DFT results

Formula & Space group & observed & Method & Result \\
\hline
η-TiNi$_3$ & - & - & r2SCAN0 & stiffness matrix element C33 410 GPa; stiffness matrix element C44 99.3 GPa; stiffness matrix element C66 120 GPa \\
Nb4 S3 Se1 & #187 & - & GGA-PBEsol & stiffness matrix element C33 366.8 GPa; stiffness matrix element C44 124.3 GPa; ω$_{max}$(Γ) of the simulation cell 379.5 1/cm; mixing energy relative to NbS and NbSe in the P-6m2 structure -2.567 meV/atom; ν (Hill average) 0.270; longitudinal sound speed in the polycrystalline material 6.628 km s⁻¹ \\
Zr2SnC MAX phase & P63/mmc & - & revPBE & stiffness matrix element C33 219 GPa; stiffness matrix element C44 85.2 GPa; stiffness matrix element C66 79.7 GPa \\
BaPtF6 & R-3m & - & GGA-PBEsol & stiffness matrix element C33 117.9 GPa; stiffness matrix element C44 20.85 GPa; ν (Hill average) 0.316; longitudinal sound speed in the polycrystalline material 3.626 km s⁻¹; polycrystalline transverse sound velocity 1.879 km s⁻¹; Θ$_D$ (elastic) 256.6 K \\
Ru4 Ti1 & #87 & - & GGA-PBEsol & stiffness matrix element C33 407.0 GPa; stiffness matrix element C44 141.9 GPa; isotropically averaged Drude plasma energy 5.356 eV; bare in-plane plasma frequency ω$_p$,ab 5.098 eV; bare c-axis plasma frequency ω$_p$,c 5.838 eV; mean ρ$_0$ × λ over crystal directions 6.469 10⁻¹⁶ Ω m² \\
Ca2 Cu1 Ge2 Ni3 & #156 & - & GGA-PBEsol & stiffness matrix element C33 102.5 GPa; stiffness matrix element C44 21.04 GPa; ω$_{max}$(Γ) of the simulation cell 275.2 1/cm; ν (Hill average) 0.274; longitudinal sound speed in the polycrystalline material 4.885 km s⁻¹; polycrystalline transverse sound velocity 2.724 km s⁻¹ \\
BeCN2 & I-4m2 & - & optB86b-vdW & stiffness matrix element C33 463.3 GPa; stiffness matrix element C44 7.25 GPa; ν (Hill average) 0.369 \\
Cu1 Ir1 Ti4 & #123 & - & GGA-PBEsol & stiffness matrix element C33 192.6 GPa; stiffness matrix element C44 101.6 GPa; ν (Hill average) 0.295; longitudinal sound speed in the polycrystalline material 5.632 km s⁻¹; polycrystalline transverse sound velocity 3.037 km s⁻¹; Θ$_D$ (elastic) 409.4 K \\
Mg3Al2Si3O12 & Ia-3d & C44 = 91.6 GPa (pyrope, garnet, single crystal, 298 K) & B3LYP & stiffness matrix element C33 274 GPa; stiffness matrix element C44 77.3 GPa; stiffness matrix element C66 77.3 GPa \\
rock-salt RbCl & #225 & C44 = 4.7 GPa (295 K) & BEEF-vdW & stiffness matrix element C33 32.6 GPa; stiffness matrix element C44 5.0 GPa; stiffness matrix element C66 5.0 GPa \\
Al1 B1 In1 P3 & #156 & - & LDA & stiffness matrix element C33 233.2 GPa; stiffness matrix element C44 41.54 GPa; ν (Hill average) 0.281; empirically predicted hardness H$_V$ 6.974 GPa; longitudinal sound speed in the polycrystalline material 6.431 km s⁻¹; polycrystalline transverse sound velocity 3.549 km s⁻¹ \\
Mo1 V7 & #139 & - & GGA-PBEsol & stiffness matrix element C33 316.6 GPa; stiffness matrix element C44 21.02 GPa; ν (Hill average) 0.415; longitudinal sound speed in the polycrystalline material 6.003 km s⁻¹; polycrystalline transverse sound velocity 2.286 km s⁻¹; Θ$_D$ (elastic) 326.6 K \\